Calculated properties

As measured, unstrained Sr4Ti3O10 (I4/mmm) has an electronic permittivity of 4.7 (powder, infrared reflectivity fit). We ran r²SCAN on Sr4Ti3O10 (I4/mmm) (-1.6% biaxial strain in the (110) plane) and found that its lowest optical-branch frequency at the BZ center (negative for an imaginary mode) is 44.99 cm⁻¹, its ⟨ε_∞⟩ is 5.088 and its directionally averaged long-wavelength refractive index is 2.256.
When Rb2TeO4 (I4/mmm) is calculated with MACE-MPA-0 (machine-learned potential), the lowest optical-branch frequency at the BZ center (negative for an imaginary mode) is 86.54 cm⁻¹.
We ran GGA-PBEsol on Y3Ru2Cd (P4/mmm) and found that its lowest optical-branch frequency at the BZ center (negative for an imaginary mode) is 62.75 cm⁻¹, its e-ph resistivity at room temperature (I ∥ c) is 17.58 μΩ cm and its average distance an electron travels between collisions at room temperature is 8.864 nm.
In experiments on unstrained FeSe2 (Pnnm), the thermal conductivity is 7.96 W/(m K) (polycrystal, 99.7% dense, 300 K, less the electrons' part, laser flash). When ferroselite (FeSe2) ((010) plane strained biaxially by +3%) is calculated with GGA-PBEsol, the lowest optical-branch frequency at the BZ center (negative for an imaginary mode) is 143.9 cm⁻¹, the direction-averaged lattice contribution to the thermal conductivity at room temperature is 19.68 W m-1 K-1 and the average κ_L at room temperature (isotopically pure) is 22.79 W m-1 K-1.
When AlB2N3 (P3m1) ((11-20) plane strained biaxially by -1%) is calculated with GGA-PBEsol, the lowest optical-branch frequency at the BZ center (negative for an imaginary mode) is 231.8 cm⁻¹, the direction-averaged lattice contribution to the thermal conductivity at room temperature is 128.6 W m-1 K-1, the phonon thermal conductivity perpendicular to the c-axis at room temperature is 148.2 W m-1 K-1, the κ_L along the c axis at room temperature is 89.19 W m-1 K-1 and the average κ_L at room temperature (isotopically pure) is 138.2 W m-1 K-1.
When ordered Mg0.5Hg0.5O (R-3m) is calculated with PET-OMAD-S+D3(BJ) (machine-learned potential), the lowest optical-branch frequency at the BZ center (negative for an imaginary mode) is 126.4 cm⁻¹.
We ran GGA-PBEsol on NbMoSi4 (C2/m) and found that its lowest optical-branch frequency at the BZ center (negative for an imaginary mode) is 196.1 cm⁻¹.
We ran r²SCAN+D3(BJ) on SO2 (P2_1) and found that its lowest optical-branch frequency at the BZ center (negative for an imaginary mode) is 58.43 cm⁻¹.
When AgRhCuSi (F-43m) is calculated with PET-MAD-S 1.6 (machine-learned potential), the lowest optical-branch frequency at the BZ center (negative for an imaginary mode) is 142.8 cm⁻¹.
We ran GGA-PBEsol on LaAsO4 (I4_1/a) and found that its lowest optical-branch frequency at the BZ center (negative for an imaginary mode) is 111.4 cm⁻¹, its ⟨ε_∞⟩ is 4.095, its directionally averaged long-wavelength refractive index is 2.023 and its n_e − n_o is -0.016.
We ran r²SCAN on Ta2NbWRu2 (Cmmm) (+3% [001] uniaxial strain) and found that its lowest optical-branch frequency at the BZ center (negative for an imaginary mode) is 98.17 cm⁻¹.
When AgCuZnSiSe4 (I-4) is calculated with GGA-PBEsol, the lowest optical-branch frequency at the BZ center (negative for an imaginary mode) is 42.11 cm⁻¹, the direction-averaged lattice contribution to the thermal conductivity at room temperature is 1.912 W m-1 K-1, the phonon thermal conductivity perpendicular to the c-axis at room temperature is 1.976 W m-1 K-1, the κ_L along the c axis at room temperature is 1.785 W m-1 K-1 and the average κ_L at room temperature (isotopically pure) is 1.924 W m-1 K-1.
We ran r²SCAN on Ca3Cu2Zn2P4 (P-3m1) and found that its lowest optical-branch frequency at the BZ center (negative for an imaginary mode) is 62.51 cm⁻¹.
We ran HSE on Co4CuAgAl2 (Cmmm) and found that its lowest optical-branch frequency at the BZ center (negative for an imaginary mode) is 88.63 cm⁻¹.
When Hf2Sn (Cmmm) is calculated with HSE, the lowest optical-branch frequency at the BZ center (negative for an imaginary mode) is 88.82 cm⁻¹.
We ran GGA-PBEsol on Ba2LaTaSe6 (R-3) and found that its lowest optical-branch frequency at the BZ center (negative for an imaginary mode) is 25.41 cm⁻¹.